Task: estimate the r²SCAN result for Ag5Pd7 (Pmm2, orthorhombic).
Answer: energy above hull (E_hull) 10 meV per atom, cohesive energy per atom 3.64 eV atom⁻¹, electronic density of states at the Fermi level N(EF) 0.70 per eV per atom, bare Sommerfeld coefficient 19.8 mJ/(mol K²) and density ρ 11.25 g/cm3

Task: estimate the r²SCAN result for amorphous W65Al19Ni16 (remark: a learned potential made the glass; some cells are partly ordered).
Answer: density of states N(EF) 0.62 per eV per atom and bare Sommerfeld coefficient 1.8 ×10⁻⁴ k_B/K per atom

Q: What does PBEsol+DMFT give for costibite cobalt sulfoantimonide (CoSbS)?
A: The linear specific heat coefficient γ is 0.561 mJ/(mol K²).

Q: What does r²SCAN give for BaCl2·2H2O (P21/c, monoclinic)?
A: The constant-volume heat capacity at 50 K is 44.1 J/(mol K), the constant-volume heat capacity at 100 K is 87.3 J/(mol K), the constant-volume heat capacity at 200 K is 126.0 J/(mol K), the constant-volume heat capacity at 298 K is 144.9 J/(mol K), the constant-volume heat capacity at 600 K is 171.0 J/(mol K) and the constant-volume heat capacity at 1000 K is 187.2 J/(mol K).
Measurements on it find a heat capacity of 37.1 cal/(mol K) for BaCl2(H2O)2 (298 K).

Task: estimate the r2SCAN+U result for YW4O12 (Fmmm).
Answer: energy above hull (E_hull) 45 meV per atom, electronic density of states at the Fermi level N(EF) 0.11 per eV per atom, bare Sommerfeld coefficient 4.2 mJ/(mol K²), density ρ 7.67 g/cm3 and total DOS at the Fermi energy calculated with SOC 0.10 per eV per atom

Task: estimate the r2SCAN+rVV10 result for amorphous C75H25 at 1.807 g/cm³ (remark: a learned potential made the glass).
Answer: vibrational entropy at 300 K 0.700 k_B per atom and energy of zero-point motion 199 meV per atom

Task: estimate the r2SCAN+rVV10 result for Ag4Ba2Sb3Sn (P-4m2, tetragonal).
Answer: energy above hull (E_hull) 3 meV per atom, cohesive energy per atom 3.46 eV atom⁻¹, electronic density of states at the Fermi level N(EF) 0.31 per eV per atom, bare Sommerfeld coefficient 7.3 mJ/(mol K²), density ρ 7.42 g/cm3 and formation enthalpy with spin-orbit coupling -0.567 eV atom⁻¹

Task: estimate the r²SCAN result for CdO (cadmium monoxide) (Fm-3m, cubic).
Answer: coefficient of linear expansion at 300 K averaged over the three principal axes 11.59 ppm/K, thermodynamic Grüneisen parameter γth at 300 K 1.871, heat capacity Cp at 300 K 45.10 J/(mol K) and 298.15 K entropy 55.28 J/(mol K)
When it is measured, the linear thermal expansion coefficient is 14 10⁻⁶/K (300 K, handbook value), the heat capacity is 42.97 J/(mol K) (298 K) and the standard entropy is 54.8 J/(mol K) (298.15 K, evaluated compilation).

Q: What does r²SCAN give for AlSc14Zr (Amm2, orthorhombic)?
A: The energy above hull (E_hull) is 72 meV per atom, the cohesive energy per atom is 4.11 eV atom⁻¹, the electronic density of states at the Fermi level N(EF) is 0.97 per eV per atom, the bare Sommerfeld coefficient is 36.6 mJ/(mol K²) and the density ρ is 3.22 g/cm3.

Task: estimate the r2SCAN+rVV10 result for MnSeI (Pmmn).
Answer: energy above hull (E_hull) 72 meV per atom, cohesive energy per atom 3.22 eV atom⁻¹, electronic density of states at the Fermi level N(EF) 0.65 per eV per atom, bare Sommerfeld coefficient 4.62 mJ/(mol K²), density ρ 5.17 g/cm3 and formation enthalpy with spin-orbit coupling -0.671 eV atom⁻¹

Task: estimate the r²SCAN result for Ge2Nb2ScY (P4mm, tetragonal).
Answer: energy above hull (E_hull) 13 meV per atom, cohesive energy per atom 5.52 eV atom⁻¹, electronic density of states at the Fermi level N(EF) 0.36 per eV per atom, bare Sommerfeld coefficient 5.10 mJ/(mol K²) and density ρ 6.37 g/cm3

Task: estimate the r2SCAN+rVV10 result for Te29As27S27Se17 glass (remark: a learned potential made the glass).
Answer: vibrational entropy at 300 K 4.98 k_B per atom and energy of zero-point motion 27.7 meV per atom